First-principles data

trigonal MgCdSSe (P3m1) by PET-OMAD-S (machine-learned potential) => S_298.15 141.92 J/(mol K)
cubic RhAg$_{3}$ (Pm$\bar{3}$m) by GGA-PBEsol => isotropically averaged linear thermal expansion coefficient (TEC) at 300 K 13.35 10⁻⁶/K, heat-capacity-weighted average of the mode Grüneisen parameters at 300 K 2.334, constant-pressure heat capacity at 300 K 101.04 J/(mol K), S_298.15 153.68 J/(mol K)
rhombohedral ordered AlAs$_{0.5}$P$_{0.5}$ (R$\bar{3}$m) by PET-OMAD-S (machine-learned potential) => S_298.15 60.18 J/(mol K)
Pt4Be3 (P4/mmm) by PBEsol, harmonic => edge ratio ν$_{high}$/ν$_{low}$ of the lowest-frequency vibrational band gap calculated with PBEsol (1 if no gap opens) 2.04, phonon zero-point energy (ZPE) with the PBEsol functional 48.5 meV per atom, harmonic lattice entropy at 298 K from PBEsol phonons 187.6 J/(mol K)
Föppl-structure LiO by PET-OMAD-S (machine-learned potential) => S_298.15 1.808 k_B per atom; vs lab value: standard entropy 13.5 cal/(mol K) for Li2O2 (298 K)
rhombohedral NbB$_{2}$ (R$\bar{3}$m) by r2SCAN, quasi-harmonic to first order, at constant pressure => C$_{P}$ (r²SCAN, T = 300 K) 48.9 J/(mol K); vs lab value: NbB2 (hexagonal, P6/mmm): heat capacity 48 J/(mol K)
rock-salt BaTe (Fm-3m) by GGA-PBEsol => isotropically averaged linear thermal expansion coefficient (TEC) at 300 K 14.84 10⁻⁶/K, heat-capacity-weighted average of the mode Grüneisen parameters at 300 K 1.464, constant-pressure heat capacity at 300 K 50.18 J/(mol K), S_298.15 100.24 J/(mol K); vs lab value: standard entropy 99.6 J/(mol K) (298 K)
KMgSb (P4/nmm) by PET-OMAD-S (machine-learned potential) => isotropically averaged linear thermal expansion coefficient (TEC) at 300 K 26.03 10⁻⁶/K, heat-capacity-weighted average of the mode Grüneisen parameters at 300 K 1.393, constant-pressure heat capacity at 300 K 74.25 J/(mol K), S_298.15 119.49 J/(mol K)
Li2ZrN2 (P-3m1) by r2SCAN, quasi-harmonic to first order, at constant pressure, with the electrons' part, if any => C$_{P}$ (r²SCAN, T = 300 K) 91.5 J/(mol K)
rhombohedral Al$_{3}$SrBa$_{2}$Ge$_{3}$H$_{3}$ (R3) by PET-OMAD-S (machine-learned potential) => isotropically averaged linear thermal expansion coefficient (TEC) at 300 K 17.20 10⁻⁶/K, heat-capacity-weighted average of the mode Grüneisen parameters at 300 K 1.478, constant-pressure heat capacity at 300 K 233.2 J/(mol K), S_298.15 328.9 J/(mol K)
B2 ZnY (Pm$\bar{3}$m) by PET-OMAD-S (machine-learned potential) => isotropically averaged linear thermal expansion coefficient (TEC) at 300 K 13.29 10⁻⁶/K, heat-capacity-weighted average of the mode Grüneisen parameters at 300 K 1.278, constant-pressure heat capacity at 300 K 49.36 J/(mol K), S_298.15 84.86 J/(mol K)
Os (P63/mmc) by PET-OMAD-S (machine-learned potential) => S_298.15 31.20 J/(mol K); vs lab value: standard entropy 32.56 J/(mol K) (298.15 K, assessment of calorimetric data)
cubic PdNiSc$_{2}$ (Fm$\bar{3}$m) by GGA-PBEsol => isotropically averaged linear thermal expansion coefficient (TEC) at 300 K 12.63 10⁻⁶/K, heat-capacity-weighted average of the mode Grüneisen parameters at 300 K 1.883, constant-pressure heat capacity at 300 K 99.04 J/(mol K), S_298.15 149.64 J/(mol K)
cubic BaK$_{3}$ (Fm$\bar{3}$m) by GGA-PBEsol => S_298.15 248.92 J/(mol K)
hexagonal CsV$_{3}$O$_{12}$SeTe (P6$_{3}$) by r2SCAN, harmonic => ω$_{upper}$/ω$_{lower}$ of the lowest phonon gap (r2SCAN, 1 if none) 1.08, phonon zero-point energy computed with the r2SCAN functional 71.6 meV per atom, r2SCAN phonon entropy S$_{ph}$(298 K) 367 J/(mol K)
cubic LaNaS$_{2}$ (Fd$\bar{3}$m) by PBEsol, quasi-harmonic to first order, at constant pressure, with the electrons' part, if any => constant-pressure heat capacity at 300 K calculated with PBEsol 96.8 J/(mol K)
sphalerite ZnSe by r2SCAN, quasi-harmonic to first order, at constant pressure, with the electrons' part, if any => C$_{P}$ (r²SCAN, T = 300 K) 47.6 J/(mol K); vs lab value: heat capacity 49 J/(mol K) (polycrystal, CVD)
rock-salt BaSe (Fm$\bar{3}$m) by LDA => isotropically averaged linear thermal expansion coefficient (TEC) at 300 K 12.60 10⁻⁶/K, heat-capacity-weighted average of the mode Grüneisen parameters at 300 K 1.408, constant-pressure heat capacity at 300 K 49.66 J/(mol K), S_298.15 89.60 J/(mol K); vs lab value: standard entropy 90.8 J/(mol K) (B1, 298.15 K)
rhombohedral Y$_{3}$LuO$_{6}$ (R$\bar{3}$) by PBEsol, harmonic => edge ratio ν$_{high}$/ν$_{low}$ of the lowest-frequency vibrational band gap calculated with PBEsol (1 if no gap opens) 1, phonon zero-point energy (ZPE) with the PBEsol functional 58.3 meV per atom, harmonic lattice entropy at 298 K from PBEsol phonons 209 J/(mol K), constant-volume heat capacity at 298 K (PBEsol, harmonic approximation) 202 J/(mol K)
tetragonal Al$_{3}$Cu (I4/mmm) by PET-OMAD-S (machine-learned potential) => lowest ω$_{opt}$(Γ) (< 0 if imaginary) 97.65 cm-1, isotropically averaged linear thermal expansion coefficient (TEC) at 300 K 14.61 10⁻⁶/K, linear thermal expansion coefficient perpendicular to the c axis at 300 K 14.33 10⁻⁶/K, α$_{c}$ at 300 K 15.15 10⁻⁶/K, heat-capacity-weighted average of the mode Grüneisen parameters at 300 K 1.510, constant-pressure heat capacity at 300 K 93.96 J/(mol K)
B2 AlIr by PET-OMAD-S (machine-learned potential) => isotropically averaged linear thermal expansion coefficient (TEC) at 300 K 8.390 10⁻⁶/K, heat-capacity-weighted average of the mode Grüneisen parameters at 300 K 2.061, constant-pressure heat capacity at 300 K 45.30 J/(mol K), S_298.15 54.88 J/(mol K)
WC-type VN (P$\bar{6}$m2) by PBEsol, harmonic => edge ratio ν$_{high}$/ν$_{low}$ of the lowest-frequency vibrational band gap calculated with PBEsol (1 if no gap opens) 1, phonon zero-point energy (ZPE) with the PBEsol functional 89.9 meV per atom, harmonic lattice entropy at 298 K from PBEsol phonons 20.6 J/(mol K); vs lab value: VN (Fm-3m): standard entropy 8.9 cal/(mol K) (298 K, nonstoichiometric compound)
rhombohedral Mo$_{5}$Zn$_{2}$Mg$_{2}$N$_{9}$ (R3m) by PBEsol, quasi-harmonic to first order, at constant pressure, with the electrons' part, if any => constant-pressure heat capacity at 300 K calculated with PBEsol 324 J/(mol K)
beta′-AgMg by GGA-PBEsol => isotropically averaged linear thermal expansion coefficient (TEC) at 300 K 20.71 10⁻⁶/K, heat-capacity-weighted average of the mode Grüneisen parameters at 300 K 2.020, constant-pressure heat capacity at 300 K 49.44 J/(mol K), S_298.15 74.80 J/(mol K); vs lab value: linear thermal expansion coefficient 21 10⁻⁶/K (293 K), heat capacity 48.8 J/(mol K) (290 to 373 K)
trigonal ordered In$_{0.5}$Al$_{0.5}$P (P3m1) by PET-OMAD-S (machine-learned potential) => lowest ω$_{opt}$(Γ) (< 0 if imaginary) 70.06 cm-1, isotropically averaged linear thermal expansion coefficient (TEC) at 300 K 3.325 10⁻⁶/K, linear thermal expansion coefficient perpendicular to the c axis at 300 K 4.204 10⁻⁶/K, α$_{c}$ at 300 K 1.567 10⁻⁶/K, heat-capacity-weighted average of the mode Grüneisen parameters at 300 K 0.461, constant-pressure heat capacity at 300 K 43.60 J/(mol K)
rhombohedral LiPF$_{6}$ (R$\bar{3}$) by PBEsol, harmonic => edge ratio ν$_{high}$/ν$_{low}$ of the lowest-frequency vibrational band gap calculated with PBEsol (1 if no gap opens) 1.89, phonon zero-point energy (ZPE) with the PBEsol functional 72.7 meV per atom, harmonic lattice entropy at 298 K from PBEsol phonons 162.4 J/(mol K)
B2 AlCo by GGA-PBEsol => isotropically averaged linear thermal expansion coefficient (TEC) at 300 K 9.192 10⁻⁶/K, heat-capacity-weighted average of the mode Grüneisen parameters at 300 K 1.673, constant-pressure heat capacity at 300 K 43.92 J/(mol K), S_298.15 41.94 J/(mol K); vs lab value: standard entropy 54.4 J/(mol K) (cubic, 298 K)
B1 NaCl by GGA-PBE => isotropically averaged linear thermal expansion coefficient (TEC) at 300 K 41.71 10⁻⁶/K, heat-capacity-weighted average of the mode Grüneisen parameters at 300 K 1.720, constant-pressure heat capacity at 300 K 51.14 J/(mol K), S_298.15 74.46 J/(mol K); vs lab value: linear thermal expansion coefficient 40.4 10⁻⁶/K (NaCl structure, 300 K, X-ray diffraction), Grüneisen parameter 1.63 (derived from expansion, compressibility and heat capacity), heat capacity 49.71 J/(mol K) (298 K), standard entropy 72.38 J/(mol K) (298 K)
tetragonal BaNa$_{4}$O$_{3}$ (I$\bar{4}$m2) by PBEsol, harmonic => edge ratio ν$_{high}$/ν$_{low}$ of the lowest-frequency vibrational band gap calculated with PBEsol (1 if no gap opens) 1, phonon zero-point energy (ZPE) with the PBEsol functional 41.1 meV per atom, harmonic lattice entropy at 298 K from PBEsol phonons 225.6 J/(mol K), constant-volume heat capacity at 298 K (PBEsol, harmonic approximation) 179.2 J/(mol K)
Cs2KRhF6 (Fm-3m) by PBEsol, quasi-harmonic to first order, at constant pressure => constant-pressure heat capacity at 300 K calculated with PBEsol 232 J/(mol K)
LaB6 (Pm-3m) by PET-OMat, quasi-harmonic to first order, at constant pressure (on a structure that the potential relaxed and DFT didn't) => C$_{p}$ at 300 K (MLIP) 98.7 J/(mol K); vs lab value: heat capacity 96.9 J/(mol K) (298.15 K)
tetragonal VTiH$_{3}$ (P4/nmm), element: H by PET-OMat, harmonic (on a structure that the potential relaxed and DFT didn't) => upper-to-lower edge frequency ratio of the lowest phonon band gap (machine-learning potential, 1 if no gap) 2.59, zero-point vibrational energy (ZPVE) from a machine-learning interatomic potential 154.4 meV per atom, vibrational entropy at 298 K by a learned potential 51.5 J/(mol K), harmonic vibrational heat capacity at T = 298 K using a machine-learning force field (MLFF) 52.0 J/(mol K), average vibrational frequency of H from a machine-learning potential 1217 cm-1